Computed values

With DFT (r2SCAN), we obtain for Ce3Pu2O9 (space group I-4m2, tetragonal) an energy above hull (E_hull) of 62 meV atom⁻¹, a cohesive energy of 6.75 eV/atom, a density of states at the Fermi level of 0.89 per eV per atom, a bare electronic specific heat coefficient γ of 29.3 mJ/(mol K²), a theoretical density of 8.56 g/cm3 and a formation energy with SOC of -3.627 eV/atom.
With r2SCAN+rVV10, we obtain for CaEuAsCl (space group R3m) an energy above hull (E_hull) of 30 meV atom⁻¹, a cohesive energy of 4.20 eV/atom, a density of states at the Fermi level of 0.16 per eV per atom, a bare electronic specific heat coefficient γ of 1.52 mJ/(mol K²) and a theoretical density of 4.64 g/cm3.
With PBEsol, harmonic, at constant volume, we obtain for Ni5Pt7 (space group P4/mmm) a harmonic lattice specific heat at 298 K computed with the PBEsol functional of 284 J/(mol K).
With DFT (r2SCAN), we obtain for Ag4AuSe2 (space group Cc, monoclinic) an energy above hull (E_hull) of 101 meV atom⁻¹, a cohesive energy of 2.88 eV/atom, a density of states at the Fermi level of 0.34 per eV per atom, a bare electronic specific heat coefficient γ of 5.67 mJ/(mol K²), a theoretical density of 9.20 g/cm3 and a formation energy with SOC of -0.026 eV/atom.
Calculations on a-Fe0.56Co0.2B0.16Si0.08 with DFT (r2SCAN) (remark: a learned potential made the glass) yield a vibrational entropy at 300 K of 2.99 k_B per atom and a phonon zero-point energy of 48.7 meV atom⁻¹.
With DFT (r2SCAN), we obtain for Nd2CdGe2 (space group P4/mbm, tetragonal) an energy above hull (E_hull) of 0.0 meV atom⁻¹, a density of states at the Fermi level of 0.34 per eV per atom, a bare electronic specific heat coefficient γ of 3.95 mJ/(mol K²) and a theoretical density of 7.44 g/cm3.
With r2SCAN, quasi-harmonic to first order, at constant pressure, with the electrons' part, if any, we obtain for RuIr2 (space group Immm, orthorhombic) a heat capacity at constant pressure at room temperature (r2SCAN) of 74.4 J/(mol K).
Calculations on Pa (space group I4/mmm) with DFT (r2SCAN) yield an energy above hull (E_hull) of 0.0 meV atom⁻¹, a cohesive energy of 6.37 eV/atom, a density of states at the Fermi level of 2.16 per eV per atom, a bare electronic specific heat coefficient γ of 5.08 mJ/(mol K²) and a theoretical density of 15.67 g/cm3. In the lab, it shows a cohesive energy of 606 kJ/mol, or 6.281 eV per atom (0 K), a Sommerfeld coefficient of 5 mJ/(mol K²) (single crystal, small sample calorimetry) and a density of 15.37 g/cm³ (alpha, body-centred tetragonal).
With r2SCAN, harmonic, at constant volume, we obtain for β-NaFeO2-type zinc germanium nitride (ZnGeN2) (element: N) a C_V(298 K) from r2SCAN harmonic phonons of 70.4 J/(mol K).
Calculations on K3HgO (space group P21/m, monoclinic) with r2SCAN+rVV10 yield an energy above hull (E_hull) of 43 meV atom⁻¹, a cohesive energy of 2.05 eV/atom, a density of states at the Fermi level of 0.14 per eV per atom, a bare electronic specific heat coefficient γ of 1.65 mJ/(mol K²), a theoretical density of 3.94 g/cm3 and a formation energy with SOC of -0.788 eV/atom.
Calculations on Nb3CoAl3Ga2 (space group P-62m, hexagonal) with PBEsol+DMFT yield a Sommerfeld parameter γ of 33.903 mJ/(mol K²).
With DFT (r2SCAN), we obtain for LaCuSi3 (space group I4mm) an energy above hull (E_hull) of 112 meV atom⁻¹, a cohesive energy of 4.78 eV/atom, a density of states at the Fermi level of 0.39 per eV per atom, a bare electronic specific heat coefficient γ of 4.60 mJ/(mol K²) and a theoretical density of 5.36 g/cm3.
Calculations on ZrNbGe2Sb2 (space group P4mm, tetragonal) with PBEsol+DMFT yield a Sommerfeld parameter γ of 4.332 mJ/(mol K²).
Calculations on amorphous Sb25Ge11Se64 with r2SCAN+rVV10 (remark: a learned potential made the glass) yield a vibrational entropy at 300 K of 5.20 k_B per atom and a phonon zero-point energy of 24.4 meV atom⁻¹.
With DFT (r2SCAN), we obtain for Sc3Ru2Sn (space group P4/mmm, tetragonal) an energy above hull (E_hull) of 2 meV atom⁻¹, a cohesive energy of 5.31 eV/atom, a density of states at the Fermi level of 0.35 per eV per atom, a bare electronic specific heat coefficient γ of 4.92 mJ/(mol K²), a theoretical density of 6.93 g/cm3 and a formation energy with SOC of -0.653 eV/atom.
With DFT (r2SCAN), we obtain for W3CrB3 (space group Cmcm, orthorhombic) an energy above hull (E_hull) of 26 meV atom⁻¹, a cohesive energy of 6.91 eV/atom, a density of states at the Fermi level of 0.37 per eV per atom, a bare electronic specific heat coefficient γ of 6.09 mJ/(mol K²), a theoretical density of 14.4 g/cm3 and a formation energy with SOC of -0.331 eV/atom.
Calculations on HgSO4 (space group Pmn21) with PET-OMAD-S (machine-learned potential) yield a lowest zone-centre optic mode frequency (negative when imaginary) of 38.26 1/cm, an orientation-averaged linear thermal expansion coefficient α_L(300 K) of 11.39 10⁻⁶/K, a heat-capacity-weighted average of the mode Grüneisen parameters at room temperature of 0.903, a constant-pressure heat capacity (Cp) at room temperature of 104.94 J/(mol K) and an entropy at 298.15 K of 142.62 J/(mol K). In the lab, it shows a heat capacity of 102.3 J/(mol K) (298 K) and a standard entropy of 32.6 cal/(mol K) (298 K).
Calculations on Pt9ZnIn2 (space group P4/mmm, tetragonal) with DFT (r2SCAN) yield an energy above hull (E_hull) of 5 meV atom⁻¹, a cohesive energy of 5.19 eV/atom, a density of states at the Fermi level of 0.76 per eV per atom, a bare electronic specific heat coefficient γ of 21.5 mJ/(mol K²), a theoretical density of 18.07 g/cm3 and a formation energy with SOC of -0.375 eV/atom.
Calculations on InGa2AlO6 (space group P21/m, monoclinic) with r2SCAN, harmonic, at constant volume yield a C_V(298 K) from r2SCAN harmonic phonons of 181 J/(mol K).
Calculations on Nb5Ga3 (space group I4/mcm, tetragonal) with DFT (r2SCAN) yield a phonon contribution to the entropy (T = 50 K) of 16.8 J/(mol K), a phonon contribution to the entropy (T = 100 K) of 72.8 J/(mol K), a phonon contribution to the entropy (T = 200 K) of 176.0 J/(mol K), a phonon contribution to the entropy (T = 298 K) of 248.0 J/(mol K), a phonon contribution to the entropy (T = 600 K) of 383.2 J/(mol K) and a phonon contribution to the entropy (T = 1000 K) of 484.0 J/(mol K).
With DFT (r2SCAN), we obtain for Sc2Mg7 (space group P-31m, trigonal) an energy above hull (E_hull) of 48 meV atom⁻¹, a cohesive energy of 2.21 eV/atom, a density of states at the Fermi level of 0.51 per eV per atom, a bare electronic specific heat coefficient γ of 10.89 mJ/(mol K²) and a theoretical density of 2.06 g/cm3.
Calculations on AgCu2SbSe4 (space group I-42m) with DFT (r2SCAN) yield a phonon contribution to the entropy (T = 50 K) of 62.4 J/(mol K), a phonon contribution to the entropy (T = 100 K) of 144.8 J/(mol K), a phonon contribution to the entropy (T = 200 K) of 262.4 J/(mol K), a phonon contribution to the entropy (T = 298 K) of 337.6 J/(mol K), a phonon contribution to the entropy (T = 600 K) of 474.4 J/(mol K) and a phonon contribution to the entropy (T = 1000 K) of 575.2 J/(mol K).
Calculations on CaY3Mn4Si4 (space group P4mm, tetragonal) with DFT (r2SCAN) yield an energy above hull (E_hull) of 22 meV atom⁻¹, a cohesive energy of 4.45 eV/atom, a density of states at the Fermi level of 0.52 per eV per atom, a bare electronic specific heat coefficient γ of 14.8 mJ/(mol K²) and a theoretical density of 4.51 g/cm3.
With DFT (r2SCAN), we obtain for V12Si3P (space group Pmmm, orthorhombic) an energy above hull (E_hull) of 5 meV atom⁻¹, a cohesive energy of 5.15 eV/atom, a density of states at the Fermi level of 1.20 per eV per atom, a bare electronic specific heat coefficient γ of 45.1 mJ/(mol K²) and a theoretical density of 5.97 g/cm3.
With PBEsol+DMFT, we obtain for Nb2W(0 0 1) (space group I4/mmm, tetragonal) (9.7 Å thick film) a Sommerfeld parameter γ of 12.828 mJ/(mol K²).
With DFT (r2SCAN), we obtain for Rh4Pt4Sb (space group I4/mmm, tetragonal) an energy above hull (E_hull) of 37 meV atom⁻¹, a cohesive energy of 5.33 eV/atom, a density of states at the Fermi level of 0.96 per eV per atom, a bare electronic specific heat coefficient γ of 20.43 mJ/(mol K²), a theoretical density of 16.15 g/cm3 and a formation energy with SOC of -0.103 eV/atom.
Calculations on MnPt8Ga2 (space group C2/m, monoclinic) with DFT (r2SCAN) yield an energy above hull (E_hull) of 84 meV atom⁻¹, a cohesive energy of 5.38 eV/atom, a density of states at the Fermi level of 0.69 per eV per atom, a bare electronic specific heat coefficient γ of 17.9 mJ/(mol K²), a theoretical density of 17.59 g/cm3 and a formation energy with SOC of -0.409 eV/atom.
With r2SCAN+rVV10, we obtain for ordered Cd0.5Zn0.5Te (space group P3m1, trigonal) a phonon contribution to the entropy (T = 50 K) of 17.6 J/(mol K), a phonon contribution to the entropy (T = 100 K) of 39.8 J/(mol K), a phonon contribution to the entropy (T = 200 K) of 70.0 J/(mol K), a phonon contribution to the entropy (T = 298 K) of 89.0 J/(mol K), a phonon contribution to the entropy (T = 600 K) of 123.4 J/(mol K) and a phonon contribution to the entropy (T = 1000 K) of 148.6 J/(mol K).
With r2SCAN with the coupling to phonons, we obtain for kotulskite (PdTe) (space group P63/mmc) a γ (r2SCAN) of 6.22 mJ/(mol K²). When it is measured, the Sommerfeld coefficient is 6.3 mJ/(mol K²) (below 10 K, from the heat capacity, on a polycrystal).
Calculations on Ba8Au5Ge (space group I-4) with DFT (r2SCAN) yield an energy above hull (E_hull) of 39 meV atom⁻¹, a cohesive energy of 3.33 eV/atom, a density of states at the Fermi level of 0.74 per eV per atom, a bare electronic specific heat coefficient γ of 24.5 mJ/(mol K²), a theoretical density of 6.98 g/cm3 and a formation energy with SOC of -0.668 eV/atom.
With PBEsol+DMFT, we obtain for vanadium disulfide (VS2) (space group P42/mnm, tetragonal) a Sommerfeld parameter γ of 9.279 mJ/(mol K²).
With PBEsol+DMFT, we obtain for Ti2CrCoPt2Al2 (space group Pmmm, orthorhombic) a Sommerfeld parameter γ of 15.616 mJ/(mol K²).